Within r²SCAN, Ca2ZrNi9 (space group R-3m) is found to have a calcium 3d density of states at the Fermi energy per eV per calcium atom of 0.21, a zirconium 4d density of states at the Fermi energy per eV per zirconium atom of 0.61 and a nickel 3d density of states at the Fermi energy per eV per nickel atom of 0.65.
Within r²SCAN, Mg5Ga3 (space group I4/mcm) is found to have a real part of the dielectric constant at a wavelength of 633 nm of -24 and an ε″(633 nm) of 19.
Within r2SCAN+U, CoPO4·H2O (space group C2/c) is found to have an average net Bader charge per Co atom of 1.85 e, an average net Bader charge per H atom of 0.66 e, an average net Bader charge per P atom of 3.89 e and an average net Bader charge per O atom of -1.41 e.
Within PBEsol+DMFT at 600 K with a fixed double counting, La4Co3GeC3 (space group Pm-3n) (double counting: fixed, bands: pbesol, kelvin: 600) is found to have a smaller of the magnetic-ion shares of the valence and conduction band edge states in DMFT, taken as 0 when no gap exists or a wide band sets it of 0.00 %.
Within GGA-PBEsol, Mg2STe (space group Pmc21) is found to have a ρ of 3.153 g cm⁻³, an average nearest-neighbor distance of 2.536 angstrom, a unit-cell parameter a of 4.305 angstrom, a lattice constant b of 7.401 angstrom, a c lattice constant of 6.885 angstrom and an average distance from the Mg site to its 4 nearest neighbors of 2.620 angstrom.
Within HSE06+SOC, electron transport in NbNiTe5 (space group Cmcm) is found to have a maximum power factor divided by relaxation time at 900 K of 0.00074 ×10¹⁰ W/(m K² s).
Within OFR2, MoZnGa2 (space group I4/mmm) is found to have a ρ of 8.67 g cm⁻³ and a DOS at the Fermi level of 0.10 per eV per atom.
Within r2SCAN with HSE06 band edges, WSi2 on Si(111), with segregated Pd (remark: this method failed its lab check) is found to have an electron Schottky barrier of 0.62 eV and a hole Schottky barrier of 0.50 eV.
Au4SnSb3 (space group Imm2) was studied in r²SCAN, where its mean Au Bader volume equals 22.8 Å^3, its mean Sn Bader volume equals 22.2 Å^3 and its mean Sb Bader volume equals 25.2 Å^3.
SrNiPtSi2 (space group I-4m2) was studied in r²SCAN, where its shortest Ni–Si distance equals 2.40 angstrom, its shortest Pt–Si distance equals 2.40 angstrom and its shortest Sr–Si distance equals 3.23 angstrom.
Within r2SCAN+rVV10 shifted to the HSE06 gap, Ba4ZrAs4 (space group P4_2/nmc) is found to have a calculated absorption onset energy minus bandgap of 0.13 eV, an energy at which direct absorption first reaches 10 per micrometre of 2.01 eV, an α_direct at λ = 589 nm of 16 per μm and a η_max of an ideal 0.5 μm thick solar cell (direct transitions only) of 28.4 %.
Fe3Al2Si3 (space group P-1) was studied in PBEsol+DMFT at 600 K with a fixed double counting, where its smaller of the magnetic-ion shares of the valence and conduction band edge states in DMFT, taken as 0 when no gap exists or a wide band sets it equals 0.00 %.
Within PET-OMat-S (machine-learned potential), Sb2Te3 (space group Fdd2) (remark: doubtful: it relaxed to a cell whose proportions differ from the given one's by over 8%) is found to have a Voigt–Reuss–Hill shear modulus of 9.84 GPa, a Hill-averaged Young's modulus of 24.60 GPa, a Hill-averaged Poisson ratio of 0.250, a polycrystalline P-wave velocity of 2.266 km s⁻¹, an isotropic aggregate V_S of 1.308 km s⁻¹ and a Debye characteristic temperature from elastic data of 130.7 K. When Sb2Te3 (R-3m) is measured, the shear modulus is 18 GPa (polycrystal, 300 K, resonant ultrasound), the Young's modulus is 45 GPa (polycrystal, 300 K, resonant ultrasound), the longitudinal speed of sound is 2.95 km/s (polycrystal, 300 K, resonant ultrasound), the transverse speed of sound is 1.75 km/s (polycrystal, 300 K, resonant ultrasound) and the Debye temperature is 157 K.
Within r²SCAN, Ta5Nb6Mo (space group Cmmm) is found to have a density of states at the Fermi level of 1.24 per eV per atom.
Within r²SCAN, X2-Sc2SiO5 (space group C2/c) is found to have a percentage change in lattice constant a for a volume change of 1% of 0.10, a percentage b-axis strain at 1% volumetric strain of 0.28 and a percent expansion of the c axis for 1% volume expansion of 0.51.
Within HSE06+BSE, Cs2ScAgH6 (space group Fm-3m) is found to have an E_B of the lowest-lying direct exciton of 0.728 eV, an energy of the lowest optically active exciton of 2.928 eV and a n_BSE(589 nm) of 2.401.
Ba2Pd5Sn4 (space group Fmmm) was studied in r²SCAN, where its shortest Pd–Sn distance equals 2.66 angstrom and its shortest Ba–Sn distance equals 3.62 angstrom.
Y5AgAl4 (space group P4/mmm) was studied in r²SCAN, where its mean Y Bader volume equals 17.6 Å^3, its mean Ag Bader volume equals 29.6 Å^3 and its mean Al Bader volume equals 29.4 Å^3.
Ga2GeO4F2 (space group Pnma) was studied in r2SCAN shifted to the HSE06 gap, where its refractive index n (λ → ∞) equals 1.71, its ε_∞ equals 2.93, its real refractive index (589 nm) equals 1.73, its Δn (long-wavelength limit) equals 0.027, its double refraction for 589 nm light equals 0.027 and its constringence equals 58.
LiLa2AuO2Se2 (space group P-4m2) was studied in r2SCAN+D3(BJ)-ATM (remark: without LO-TO splitting), where its highest optical phonon frequency at Γ equals 443 cm⁻¹.
Cu2U3S7 (space group P6_3) was studied in r²SCAN, where its normalized first moment of the occupied S 3p projected density of states about the VBM equals -3.34 eV.
Ba2PuPoO6 (space group C2/m) was studied in r²SCAN, where its distance to the convex hull equals 0.0 meV atom⁻¹, its cohesive energy equals 5.30 eV/atom, its ρ equals 8.10 g cm⁻³ and its ΔH_f (incl. SOC) equals -2.595 eV/atom.
Within r2SCAN+rVV10, the (31-42) facet of skutterudite Ge3Ir2Se3 is found to have a surface energy σ of 1.39 J/m^2.
Within a learned potential, on slabs that it relaxed and DFT didn't, Cd2Nb2O7 (space group Fd-3m) is found to have a ⟨γ⟩_Wulff (MLIP-relaxed slabs, not DFT-relaxed) of 1.25 J/m^2, a fractional contribution of the dominant facet family to the Wulff surface area, using MLFF-relaxed rather than DFT-relaxed slabs of 69 %, a Wulff shape flatness (MLIP-relaxed slabs, no DFT relaxation) of 1, an elongation of the Wulff polyhedron based on surface slabs relaxed by a machine-learned force field instead of DFT of 1 and a Wulff shape sphericity (MLIP-relaxed slabs, no DFT relaxation) of 0.98.
O vacancy hopping in TiRu7O16 (space group Immm) (path: the easiest) was studied in r2SCAN on a learned potential's paths, where its migration barrier E_m equals 1.47 eV.
C6H18N4O7S2 (space group P-1) was studied in r2SCAN+rVV10, where its mean C Bader volume equals 9.0 Å^3, its mean H Bader volume equals 5.4 Å^3, its mean O Bader volume equals 16.6 Å^3, its mean N Bader volume equals 9.0 Å^3 and its mean S Bader volume equals 4.7 Å^3.
Within vdW-DF-cx, ilmenite MgTiO3 is found to have a compression modulus of 169 GPa. In the lab, it shows a bulk modulus of 161 GPa (single crystal, high-pressure single-crystal X-ray diffraction).
Within r²SCAN, LaNiSb3 (space group Pbcm) is found to have a CIELAB lightness L* of 76, an a* value of 0.00, a CIE b* of 4 and a chroma C* of 4.
Within r²SCAN, ZrF4 (space group P2_1/c) (T/K = 300) is found to have a median mean free path of heat-carrying phonons of 18 nm, a median heat-carrier speed of 3.4 km s⁻¹ and a median phonon lifetime (heat-carrying modes) of 5.1 ps.
Within r²SCAN, the point defect Si_Sn^{0} (4-fold site) in Sn3Ge2SiN8 (space group Cm) (supercell size: 28 atoms) is found to have a mean outward relaxation of the nearest neighbours around the defect of -0.189 angstrom and a maximum atomic displacement in the host lattice of 0.222 angstrom.
SbB3N4 (space group Amm2) was studied in MS1, where its volume equals 12.8 Å³/atom.
Within r2SCAN with HSE06 band edges, a ScNi2Ga/SiGe(110) Schottky junction (remark: this method failed its lab check) is found to have an electron Schottky barrier of 0.50 eV and a hole Schottky barrier of 0.54 eV.